Within r²SCAN+rVV10, BiInO3(110)/Sr2ZnN2(001) is found to have an ideal work of separation of 1.10 J/m², a closest atomic contact across the interface of 2.16 Å and an interface dipole potential step ΔV of 1.82 eV. Within r2SCAN, CaZnAl3 (No. 107) is found to have a Ca 3d partial density of states at the Fermi level per eV per Ca atom of 0.27, a Zn 3d partial density of states at the Fermi level per eV per Zn atom of 0.007 and an Al 3p partial density of states at the Fermi level per eV per Al atom of 0.18. BaNiRhP2 (No. 119) was studied in r2SCAN, where its average volume per atom equals 19.3 A^3/atom. Within r²SCAN+rVV10, Ba2P2Se6 (barium hexaselenohypodiphosphate) (No. 148) is found to have a mean Ba Bader volume of 29.0 Å^3, a mean P Bader volume of 14.1 Å^3 and a mean Se Bader volume of 32.7 Å^3. Within r2SCAN, Sn_Al in Sm3AlC (No. 221) (1 in every 8 substituted) is found to have a ΔE_sub of -1.85 eV. Within r²SCAN+U, SnWF6 (No. 15) is found to have a μ_W of 0.91 μB. Within r2SCAN, ScRuRhIn (No. 47) is found to have a D(E_F) of 0.45 per eV per atom. LaCuTe2 (No. 14) was studied in HSE06, where its calculated minimum direct band gap equals 1.21 eV and its calculated energy gap including spin-orbit interaction equals 0.96 eV. Within r2SCAN, ZrTc (No. 221) (remark: with most of the surface rearranged) is found to have an area-averaged γ of the equilibrium crystal shape (ECS) of 2.32 J/m², a percentage of total facet area from the dominant form in the equilibrium morphology of 74 %, a Wulff shape flatness of 1, a Wulff shape elongation of 1, a particle sphericity from the Wulff construction of 0.97 and an energy of formation of a 5 nm nanocrystal of -0.084 eV per atom. Cs3Pr2ScSe6 (No. 12) was studied in HSE06 (remark: 4f levels left out), where its calculated E_gap equals 2.44 eV. half-Heusler niobium iron antimonide was studied in r2SCAN, where its average on-site IFC (Nb) equals 220 N/m, its average on-site IFC (Fe) equals 227 N/m and its average on-site IFC (Sb) equals 227 N/m. Within r²SCAN+SOC, Ca5PdAg4 (No. 123) is found to have an average DOS within approximately ±0.2 eV of the Fermi level of 0.576 states/eV per atom. Within r²SCAN + SOC, electrons in MgZnSe2 (P3m1) is found to have a thermoelectric power (TEP) at 900 K with doping of 1e+18 per cubic centimetre of -410 μV/K, a thermoelectric power (TEP) at 900 K with doping of 1e+19 per cubic centimetre of -220 μV/K and a thermoelectric power (TEP) at 900 K with doping of 1e+20 per cubic centimetre of -78 μV/K. Within r2SCAN, ordered MgSnAs0.5P1.5 (No. 5) is found to have a Kurtz–Perry effective second-harmonic generation coefficient d_KP of 53.7 pm/V, a largest nonlinear optical coefficient d with fundamental and second harmonic polarised in the same direction of 73.9 pm/V and a Miller δ of 0.130 pm/V. C12H13BrO2 (C2) was studied in r²SCAN+rVV10, where its EFG V_zz (Br) equals 72.8 ×10²¹ V/m², its EFG asymmetry (Br) equals 0.13, its absolute value of the nuclear quadrupole coupling constant of bromine equals 543 MHz and its highest Br NQR frequency equals 272 MHz. Within DD-RSH-CAM, Nb_i in wolframite-type indium niobate is found to have a transition level ε(5+/4+) measured from the VBM of 3.30 eV, a transition level ε(5+/4+) measured down from the CBM of 2.65 eV, a transition level ε(4+/3+) measured from the VBM of 3.62 eV, a transition level ε(4+/3+) measured down from the CBM of 2.33 eV, a transition level ε(3+/2+) measured from the VBM of 3.66 eV and a transition level ε(3+/2+) measured down from the CBM of 2.29 eV. Within HSE06, LaLiBi2 (No. 129) is found to have a calculated E_gap of 0.00 eV. NaCu2(SeO4)2(OH)2 (No. 12) was studied in HSE06, where its calculated minimum direct band gap equals 2.17 eV. Within r²SCAN + SOC, electrons in BiSe2 (C2/m) (remark: The undoped crystal's own electrons and holes change the coefficient by 10 μV/K or more up to 10¹⁹ per cm³ at 900 K, and the second set's often at heavier doping and lower temperature too. Those values hang on the gap, and on giving electrons and holes the same relaxation time. r2SCAN usually makes a gap too narrow. HSE06 gives these bands a gap of 0.99 eV) is found to have a thermoelectric power (TEP) at 900 K with doping of 1e+18 per cubic centimetre of -251 μV/K, a thermoelectric power (TEP) at 900 K with doping of 1e+19 per cubic centimetre of -394 μV/K, a thermoelectric power (TEP) at 900 K with doping of 1e+20 per cubic centimetre of -235 μV/K and a thermoelectric power (TEP) at 900 K with doping of 1e+21 per cubic centimetre of -87 μV/K. Mn2OSe (I-42d) (on the lattice of Zn2OSe) was studied in LDA, where its average DOS within approximately ±0.2 eV of the Fermi level equals 0.737 states/eV per atom, its spin polarization P close to the Fermi level equals 6.13 % and its largest on-site spin moment equals 4.473 μB. Ag2Te (silver telluride) (No. 63) was studied in mBJ, where its calculated E_gap equals 0.87 eV. When Ag2Te (P21/c) is measured, the band gap is 0.01 eV (absorption derived from THz-to-UV reflectivity). Within r2SCAN, RbAgRuF6 (P312) is found to have a saturation magnetization of 0.14 T. AgInS2(101)/MoSe2(0001) was studied in r²SCAN+rVV10 with HSE06 band edges, where its band offset VBM(AgInS2) − VBM(MoSe2) equals -0.658 eV and its band offset CBM(AgInS2) − CBM(MoSe2) equals -0.606 eV. BaSr2O3 (No. 15) was studied in r2SCAN, where its reciprocal of the direction-averaged inverse hole effective mass equals 1.709 m0 and its energy relative to the ordered Immm structure equals -0.553 meV atom⁻¹. Ta3Nb4Au (No. 47) was studied in r2SCAN, where its bare intraband plasma frequency ħω_p equals 5.16 eV, its unscreened plasma energy (minimum over polarisation directions) equals 4.77 eV, its lowest plasmon energy ħω_pl equals 20.81 eV, its localised surface plasmon Q factor (−ε_1/ε_2) for 633 nm light equals 0.36, its solar-weighted absorptance of an optically thick sample equals 33 % and its light transmittance τ_v of a 10 nm layer equals 21 %. Within r2SCAN, Ba6CuAu (No. 163) is found to have a total spin moment (SOC included) of 0.52 μB per formula unit. SrZnSe2 (P-4m2) was studied in r²SCAN+rVV10, where its formation energy per atom equals -1.28 eV per atom. Within PBEsol, ordered Al0.25Ga0.75N (No. 38) is found to have a reciprocal of the direction-averaged inverse hole effective mass of 0.669 m0. Ta2Ru3VN6 (No. 187) was studied in LAK, where its formation energy per atom equals -0.10 eV per atom. Within r2SCAN, BaAuInAl2 (No. 107) is found to have an EFG V_zz (Ba) of 5.13 ×10²¹ V/m², an EFG asymmetry (Ba) of 0.00, an absolute value of the nuclear quadrupole coupling constant of barium of 29.3 MHz, a highest Ba NQR frequency of 14.6 MHz, an EFG V_zz (In) of 1.63 ×10²¹ V/m² and an EFG asymmetry (In) of 0.00. Within r²SCAN+rVV10, TlCrSnS4 (No. 6) is found to have an average volume per atom of 24.2 A^3/atom. Within r2SCAN, CaMg2Au2Ga2 (No. 166) is found to have an ω_p of 5.70 eV, an RMS Fermi velocity of 8.57 ×10⁵ m/s, a resistivity–mean free path product (ρλ) of 13.5 ×10⁻¹⁶ Ω m², a minimum unscreened plasma frequency of 4.90 eV, a largest intraband plasma frequency of 6.06 eV and a ρλ along the most favorable axis of 12.5 ×10⁻¹⁶ Ω m².